When Mo substituting for Mn in TaMnCo2 in Fm-3m (1 in 8) is calculated with r2SCAN, the electronic density of states near the Fermi level (within about 0.4 eV) is 0.438 states/eV per atom, the degree of spin polarisation around EF is 69.94 %, the net spin magnetic moment per cell is 46.64 Bohr magnetons and the largest local spin magnetic moment μ_spin is 3.700 Bohr magnetons.
When AgCuCe2O2S2 in P21/m is calculated with r2SCAN, the electronic density of states near the Fermi level (within about 0.4 eV) is 0.745 states/eV per atom, the degree of spin polarisation around EF is 81.66 % and the largest local spin magnetic moment μ_spin is 0.829 Bohr magnetons.
We ran r2SCAN on a neutral Mg vacancy in MgY3N in Pm-3m (40-atom cell) and found that its electronic density of states near the Fermi level (within about 0.4 eV) is 0.755 states/eV per atom.
When substitutional Cu on the Ga site in GaPt4Si in P4/mmm (substituted fraction x = 1/4) is calculated with PBEsol, the electronic density of states near the Fermi level (within about 0.4 eV) is 0.285 states/eV per atom.
We ran MS1 on Nb substituting for Ti in TiPd6In in P4/mmm (1 in 4) and found that its electronic density of states near the Fermi level (within about 0.4 eV) is 0.450 states/eV per atom.
When the neutral As self-interstitial in AlGa2N2As in Pm (24 atoms per supercell) is calculated with PBEsol, the electronic density of states near the Fermi level (within about 0.4 eV) is 0.145 states/eV per atom.
When Cd6STe5 in P-3m1 is calculated with optB86b-vdW (remark: doubtful), the electronic density of states near the Fermi level (within about 0.4 eV) is 0.405 states/eV per atom.
When substitutional Pb on the Sn site in Bi2SnZn in I-42d (substituted fraction x = 1/8) is calculated with HSE06, the electronic density of states near the Fermi level (within about 0.4 eV) is 0.084 states/eV per atom.
We ran r²SCAN+rVV10 on Y3ScAs3S in Amm2 and found that its electronic density of states near the Fermi level (within about 0.4 eV) is 0.236 states/eV per atom.
We ran SG4 on a neutral missing Ta atom (site 2 of 3) in MoTaC2 in P-6 (36 atoms per supercell) and found that its electronic density of states near the Fermi level (within about 0.4 eV) is 0.386 states/eV per atom.
When SnGa5Ba5 in P-6m2 (ε_biax = +2.4% in the (0001) plane) is calculated with PBEsol, the electronic density of states near the Fermi level (within about 0.4 eV) is 0.421 states/eV per atom, the E_strained − E_unstrained is 6.073 meV per atom and the mean in-plane stress σ∥ (positive = tensile) is 1.472 GPa.
When Ce3Te4 in I-43d is calculated with PBEsol, the electronic density of states near the Fermi level (within about 0.4 eV) is 3.312 states/eV per atom, the degree of spin polarisation around EF is 80.73 % and the largest local spin magnetic moment μ_spin is 1.096 Bohr magnetons. Experimentally, it has an ordered moment of 0.66 μB (for Ce, 1.5 K, neutron powder diffraction).
We ran r2SCAN on substitutional Al on the Fe site (next to 8 Fe and 4 Mn) in Ni2Pt2Fe3Mn3 in P4mm (8.33% Al substitution) and found that its electronic density of states near the Fermi level (within about 0.4 eV) is 0.569 states/eV per atom, its degree of spin polarisation around EF is -28.74 %, its net spin magnetic moment per cell is 83.44 Bohr magnetons and its largest local spin magnetic moment μ_spin is 3.830 Bohr magnetons.
We ran HSE06 on Pd3Ni5B4 in Cm and found that its electronic density of states near the Fermi level (within about 0.4 eV) is 0.287 states/eV per atom.
When TiCo2Si2 in I4/mmm is calculated with r2SCAN, the electronic density of states near the Fermi level (within about 0.4 eV) is 0.546 states/eV per atom.
When neutral H in an interstitial position in NpAsS in P4/nmm (24 atoms per supercell) is calculated with LDA, the electronic density of states near the Fermi level (within about 0.4 eV) is 1.707 states/eV per atom, the degree of spin polarisation around EF is 84.57 %, the net spin magnetic moment per cell is 27.77 Bohr magnetons and the largest local spin magnetic moment μ_spin is 3.116 Bohr magnetons.
When a neutral H interstitial in Zr2VS4Te2 in Cm (27-atom cell) is calculated with rVV10, the electronic density of states near the Fermi level (within about 0.4 eV) is 0.383 states/eV per atom, the degree of spin polarisation around EF is 55.59 %, the net spin magnetic moment per cell is 4.632 Bohr magnetons and the largest local spin magnetic moment μ_spin is 1.442 Bohr magnetons.
When a neutral Mo vacancy (next to 8 Mo) in V3Mo5 in Im-3m (32-atom cell) is calculated with PBEsol, the electronic density of states near the Fermi level (within about 0.4 eV) is 0.772 states/eV per atom.
When Ti4MoGa in P4/mcc is calculated with HSE06, the electronic density of states near the Fermi level (within about 0.4 eV) is 0.808 states/eV per atom, the polycrystalline shear modulus in the Voigt-Reuss-Hill approximation is 40.76 GPa, the polycrystalline Young's modulus (Hill) is 111.2 GPa, the C11 is 169.5 GPa, the C12 is 133.1 GPa and the C13 is 96.53 GPa.
We ran r²SCAN+rVV10 on neutral Al on the Ru site in Al4CuRu in I4/mmm (24 atoms per supercell) and found that its electronic density of states near the Fermi level (within about 0.4 eV) is 0.360 states/eV per atom.
When Ti3NbRu3Co in Amm2 is calculated with SOGGA, the electronic density of states near the Fermi level (within about 0.4 eV) is 0.646 states/eV per atom, the degree of spin polarisation around EF is 17.24 % and the largest local spin magnetic moment μ_spin is 1.221 Bohr magnetons.
When Pd6PtGe4 in P3m1 (on the lattice of Ni6PtGe4) is calculated with PBEsol, the electronic density of states near the Fermi level (within about 0.4 eV) is 0.343 states/eV per atom.
When Fe2SrP2 in I4/mmm is calculated with LDA, the electronic density of states near the Fermi level (within about 0.4 eV) is 0.540 states/eV per atom.
When a neutral missing Ba atom in AuBa2N2 in P-1 (30 atoms per supercell) is calculated with r2SCAN, the electronic density of states near the Fermi level (within about 0.4 eV) is 0.542 states/eV per atom.